* CaCd2P2 (#164), in the unit cell of CaZn2P2: PBEsol harmonic average of the effective mass of holes over crystal directions 0.203 m_e
* nickeline (nickel monoarsenide), at p = 2 GPa: LDA volume 14 Å3/atom [measured: NiAs (P63/mmc) at ambient pressure: volume = 14.07 Å³/atom (diffraction)]
* SrCoF6 (#166): r2SCAN+U calculated density 4.45 g/cm³, E_compound − E_competing phases -102 meV per atom
* zinc-blende Si0.5Ge0.5, at p = 0.5 GPa: optB86b-vdW harmonic average of the effective mass of holes over crystal directions 0.145 m_e
* NaB2F7 (#15): r²SCAN enthalpy of formation -3.1 eV per atom
* 2H-copper aluminum dioxide: PBEsol unit-cell edge length a 2.850 Å, lattice parameter c 11.29 Å, calculated density 5.128 g/cm³, avg. NN distance rNN 1.868 Å, closest atom–atom distance 1.855 Å [measured: a = 2.858, c = 11.293 Å (diffraction); CuAlO2 (rhombohedral, R-3m): density = 5.104 g/cm³ (X-ray)]
* α-quartz silicon(IV) oxide, (0001) biaxial strain, ε = +1%: GW (G0W0 from PBEsol) calculated min. direct gap 9.152 eV [measured: unstrained SiO2 (P42/mnm): optical gap = 8.75 eV (single crystal, 290 K, optical absorption threshold)]
* BaAlGeH (#156), (0001) biaxial strain, ε = -2%: LDA (VWN) (remark: doubtful) harmonic average of the effective mass of holes over crystal directions 0.224 m_e
* RbLaO2 (#166): r²SCAN calculated density 5.38 g/cm³, E_compound − E_competing phases -102 meV per atom, cohesive energy (E_coh) 5.41 eV per atom
* HfMoC (P3m1): PET-OMat-S (machine-learned potential) softest optical mode frequency at q = 0 (negative if unstable) 135.4 cm⁻¹
* Ra2BaTeO6 (#225): DD-r2SCANH with spin-orbit coupling calculated band gap Eg 6.4 eV
* LuNiC2 (#38): PBE volume 12 Å3/atom
* ZrWAlC (#187): PBEsol second-order elastic constant C33 285.6 GPa, second-order elastic constant C44 124.3 GPa, Poisson's ratio from the Hill-averaged bulk and shear moduli 0.241, speed of sound (longitudinal, polycrystalline) 6.000 km/s, vt (polycrystal) 3.504 km/s, Debye characteristic temperature from elastic data 471.8 K
* loellingite iron diarsenide, +3% strain along [100], no Poisson relaxation: PBEsol E_strained − E_unstrained 12.94 meV per atom, uniaxial stress (tension positive) 9.262 GPa
* sodium indate (#166), -0.75% strain applied along the [0001] axis: PBE+D3(BJ) (remark: doubtful) harmonic average of the effective mass of holes over crystal directions 1.491 m_e
* copper(I) tetrathiophosphate (#186): r2SCAN+rVV10 calculated density 4.29 g/cm³, E_compound − E_competing phases 17 meV per atom, cohesive energy (E_coh) 3.89 eV per atom